First-principles data

Q: What does hybrid DFT (HSE06) give for ReO3-type WO3?
A: The cell volume per atom is 13.5 Å3/atom.
Experiment gives WO3 (P21/c) a volume of 13.22 Å³/atom (diffraction).

Task: estimate the MACE-MPA-0 (machine-learned potential) result for Ir4AgCu (Amm2) (+2.4% uniaxial strain along [010]).
Answer: cell volume per atom 14.7 Å3/atom

Task: estimate the r²SCAN+U+rVV10 result for Cs3Rb3VBr8 (R-3m).
Answer: cell volume per atom 43.4 Å3/atom

Task: estimate the DFT-PBEsol result for SbAsN2O2 (P1).
Answer: cell volume per atom 17.4 Å3/atom

Q: What does DFT (LDA) give for RbAgTe (P-6m2)?
A: The cell volume per atom is 31.8 Å3/atom.

Q: What does hybrid DFT (HSE06) give for Sr2Au (P-3m1)?
A: The cell volume per atom is 43.2 Å3/atom.

Task: estimate the DFT (r2SCAN) result for MgPt5Sb (P4/mmm).
Answer: cell volume per atom 16.9 Å3/atom

Task: estimate the r²SCAN+D4 result for pyrochlore-type La2Zr2O7.
Answer: cell volume per atom 14.3 Å3/atom
In the lab, La2Zr2O7 (Fd-3m) shows a volume of 14.35 Å³/atom (diffraction).

Q: What does optB88-vdW give for TlNiInF6 (P312)?
A: The cell volume per atom is 16.9 Å3/atom.

Task: estimate the DFT-PBEsol result for CsMg2Sn2As3 (Pmmm).
Answer: cell volume per atom 28.8 Å3/atom

Task: estimate the rigid-ion Morse (force field) result for CaGe2O5 (P-1) (-0.75% biaxial strain in the (001) plane) (remark: doubtful).
Answer: cell volume per atom 11.7 Å3/atom
As measured, unstrained CaGe2O5 (P-1) has a volume of 11.35 Å³/atom (diffraction).

Task: estimate the r²SCAN+U result for RbCu2UBr8 (P-1).
Answer: cell volume per atom 35.0 Å3/atom

Task: estimate the DFT-PBEsol result for Ba2SnPbO6 (C2/m) (+1% uniaxial strain along [100]).
Answer: cell volume per atom 14.9 Å3/atom

Task: estimate the DFT (r2SCAN) result for BaCo2N2 (I4/mcm).
Answer: cell volume per atom 16.4 Å3/atom

Q: What does DFT (r2SCAN) give for HfNiRh2 (P4/mmm)?
A: The cell volume per atom is 14.3 Å3/atom.

Q: What does DFT-PBEsol give for MoWGe4 (Cmmm) (at 12 GPa)?
A: The cell volume per atom is 14.1 Å3/atom.

Task: estimate the DFT (r2SCAN) result for YAl3C3 (Pnma).
Answer: cell volume per atom 12.5 Å3/atom

Q: What does DFT (r2SCAN) give for Cu3Co3S8 (R-3m)?
A: The cell volume per atom is 15.3 Å3/atom.

Q: What does r²SCAN+rVV10 give for La5Zn2N2 (Ima2)?
A: The cell volume per atom is 26.9 Å3/atom.

Q: What does DFT-PBEsol give for BaSrTiSeS3 (P21) (remark: doubtful: two programs disagree under PBEsol)?
A: The cell volume per atom is 26.8 Å3/atom.

Q: What does r²SCAN+rVV10 give for V2MoSe6 (P-31m)?
A: The cell volume per atom is 20.5 Å3/atom.

Task: estimate the DFT (r2SCAN) result for Mg2GaSbN4 (I-42m).
Answer: cell volume per atom 12.8 Å3/atom

Task: estimate the DFT (r2SCAN) result for Tl2GaCrO6 (C2/m).
Answer: cell volume per atom 11.2 Å3/atom

Task: estimate the r²SCAN+U+rVV10 result for MnB2I8 (C2/m).
Answer: cell volume per atom 36.3 Å3/atom